Computed values

Task: estimate the r²SCAN+rVV10 result for RbTlCl2 (P4/mmm, no. 123).
Answer: convex hull distance ΔE_hull 1 meV/atom, crystal binding energy relative to isolated atoms 3.20 eV atom⁻¹, theoretical density 5.31 g/cm3 and spin-orbit-corrected formation energy per atom -1.703 eV atom⁻¹

Task: estimate the DFT-r2SCAN result for CaSeO3 (P21/c, no. 14).
Answer: elastic modulus c46 -3.7 GPa

Task: estimate the DFT-r2SCAN result for L12 Cu3Ag (Pm-3m).
Answer: rigidity modulus 47 GPa and Young's modulus E 128 GPa

Task: estimate the DFT-r2SCAN result for ZrAuZn (P-62m).
Answer: real dielectric function ε1(633 nm) 0.79 and dielectric loss factor ε″ at 633 nm wavelength 29

Task: estimate the r²SCAN+SOC result for n-type carriers in Ba(AsF6)F (P-1, no. 2).
Answer: S (300 K, doping 1e+18 cm⁻³) -492 μV K⁻¹, S (300 K, doping 1e+19 cm⁻³) -296 μV K⁻¹, S (300 K, doping 1e+20 cm⁻³) -123 μV K⁻¹ and S (300 K, doping 1e+21 cm⁻³) -30 μV K⁻¹

Task: estimate the LC-ωPBE result for orthorhombic Sb2Se3 (Pnma) (on the r2SCAN+rVV10 structure).
Answer: theoretical Eg (direct) 5.24 eV
In the lab, it shows a smallest direct gap of 1.22 eV.

Q: What does r²SCAN+U give for GaAlV2O6 (R3)?
A: The elastic modulus c11 is 375 GPa, the elastic modulus c12 is 201 GPa, the elastic modulus c13 is 141 GPa, the elastic modulus c33 is 352 GPa, the elastic modulus c44 is 64.1 GPa and the elastic modulus c14 is 17.3 GPa.

Q: What does DFT-r2SCAN give for TiTa2AgZnSn2Ge (Cm, no. 8)?
A: The theoretical density is 9.72 g/cm3, the crystal binding energy relative to isolated atoms is 4.54 eV atom⁻¹ and the DOS at EF is 0.426 per eV per atom.

Q: What does DFT-HSE06 give for In3AlP3As (Pmm2)?
A: The theoretical minimum direct energy gap is 1.575 eV.

Task: estimate the r²SCAN+rVV10 with HSE06 band edges result for Si_{Al} in CuAlBr4 (P-42c, no. 112).
Answer: unpaired-spin count for q = +1 0.00, unpaired-spin count for q = 0 1 and unpaired-spin count for q = -1 0.00

Task: estimate the SCAN+rVV10 result for YSI (Pmmn).
Answer: volume 34.2 Å^3/atom

Q: What does r²SCAN+rVV10 give for Rb4CaBr6 (R-3c)?
A: The bulk modulus divided by modulus of rigidity is 1.71, the compressional wave velocity is 2.83 km/s, the shear wave velocity is 1.62 km/s, the average speed of sound is 1.80 km/s, the Debye temperature (ΘD) is 162 K and the amorphous limit of the lattice thermal conductivity is 0.31 W m⁻¹ K⁻¹.

Q: What does DFT-r2SCAN give for ZrCoAl5 (P4/mmm)?
A: The rigidity modulus is 87.6 GPa, the Young's modulus E is 212 GPa, the Poisson's ratio ν is 0.21, the theoretical density is 4.24 g/cm3, the bulk modulus is 121 GPa and the universal anisotropy factor AU is 0.09.

Task: estimate the DFT-r2SCAN result for RbMnTc2O8 (P-3, no. 147).
Answer: density of electronic states at εF 0.46 per eV per atom

Task: estimate the r²SCAN+rVV10 result for In3GaSb4 (I-42m) (remark: may be too low, without LO-TO splitting).
Answer: ω_max 211 1/cm

Task: estimate the DFT-r2SCAN result for the (010) surface of (NH4)2CsAgZn4F12 (Pm).
Answer: surface energy per unit area 0.40 J m-2

Q: What does DFT-r2SCAN give for Y5Ir4Cu (P4/mmm, no. 123)?
A: The average Bader volume of Y is 14.2 Å³, the average Bader volume of Ir is 26.8 Å³ and the average Bader volume of Cu is 23.6 Å³.

Q: What does DFT-r2SCAN give for NdIr2B2 (Fddd, no. 70)?
A: The abs. cross section per particle volume (small sphere in water, 400–700 nm) is 11 μm²/μm³ and the abs. cross section per particle volume (small sphere in water, 700–1350 nm) is 9.8 μm²/μm³.

Q: What does DFT-r2SCAN give for Y3Zr2N4 (P-3m1) (no spin)?
A: The volume is 15.2 Å^3/atom.

Task: estimate the DFT-r2SCAN result for Cs2LiCoI6 (P-3m1).
Answer: volume 39.2 Å^3/atom

Q: What does DFT-r2SCAN give for ScAl (Pbam, no. 55)?
A: The interband part of Im ε(ω) at a photon energy of 0.5 eV is 38, the interband part of Im ε(ω) at a photon energy of 0.75 eV is 31, the interband part of Im ε(ω) at a photon energy of 1 eV is 32, the interband part of Im ε(ω) at a photon energy of 1.25 eV is 30, the interband part of Im ε(ω) at a photon energy of 1.5 eV is 28 and the interband part of Im ε(ω) at a photon energy of 2 eV is 22.

Q: What does DFT-r2SCAN give for amorphous 71SiO2·29SrO (remark: a learned potential made the glass)?
A: The energy of formation (E_form) is -3.044 eV atom⁻¹.

Task: estimate the r²SCAN+rVV10 shifted to the HSE06 gap result for NaRhTe2 (P-3m1).
Answer: theoretical absorption threshold measured from the band-gap energy 0.41 eV, E_onset (direct absorption, α = 10/μm) 1.40 eV, direct absorption coefficient at 589 nm 52 per μm and ideal solar cell efficiency for a 0.5 μm thick absorber with direct absorption only 17.3 %

Task: estimate the r²SCAN+SOC result for holes in monoclinic SiP2O7 (P21/c) (remark: The holes are so heavy that they may hop rather than move in bands, which the calculation assumes).
Answer: S (900 K, doping 1e+18 cm⁻³) 792 μV K⁻¹, S (900 K, doping 1e+19 cm⁻³) 594 μV K⁻¹, S (900 K, doping 1e+20 cm⁻³) 395 μV K⁻¹ and S (900 K, doping 1e+21 cm⁻³) 193 μV K⁻¹

Task: estimate the DFT-r2SCAN result for Sr7Mg5Si8O28 (P1, no. 1).
Answer: magnetization M 0.00 μB/atom

Task: estimate the DFT-r2SCAN result for Na4OBr2 (I4/mmm, no. 139).
Answer: volume 21.3 Å^3/atom
In experiments on it, the volume is 21.77 Å³/atom (diffraction).

Task: estimate the DFT-HSE06 result for the (100) CaCoN surface (P42/mmc, no. 131) (terminated by Co2N over Ca2N, from the bulk band edges).
Answer: surface electron affinity (EA) 4.08 eV

Q: What does DFT-r2SCAN give for ScMgRh4Al2 (P4/mmm, no. 123)?
A: The nearest-neighbour Mg–Rh distance is 2.63 angstrom, the nearest-neighbour Rh–Al distance is 2.63 angstrom and the nearest-neighbour Sc–Rh distance is 2.66 angstrom.

Task: estimate the DFT-r2SCAN result for YCuAl (P-62m, no. 189).
Answer: plasma energy ħω_p along a 3.6 eV and plasma frequency ωp along c 4.5 eV

Task: estimate the DFT-HSE06 result for LaPaN2Te (I4mm, no. 107).
Answer: theoretical Eg (direct) 2.04 eV, theoretical fundamental gap including spin–orbit effects 1.74 eV and theoretical smallest direct gap including spin–orbit coupling (SOC) 1.74 eV

Q: What does DFT-r2SCAN give for PaOS (P4/nmm)?
A: The electric field gradient Vzz at O is 1.04 ×10²¹ V/m², the EFG asymmetry (O) is 0.42, the magnitude of CQ(O) is 0.643 MHz, the highest O NQR frequency is 0.187 MHz, the electric field gradient Vzz at S is -2.25 ×10²¹ V/m² and the EFG asymmetry (S) is 0.12.

Task: estimate the DFT-r2SCAN result for Na6WP4 (P63mc) (at 300 K).
Answer: κ_lat 1.9 W m⁻¹ K⁻¹, κL (isotopically pure) 1.9 W m⁻¹ K⁻¹, κL at 100 nm grain size 1.4 W m⁻¹ K⁻¹, lattice component of thermal diffusivity 1.2 mm²/s, heat capacity at constant volume (Cv) 1.64 MJ/(m³ K) and anharmonic linewidth/frequency (heat-capacity-weighted, %) 2.2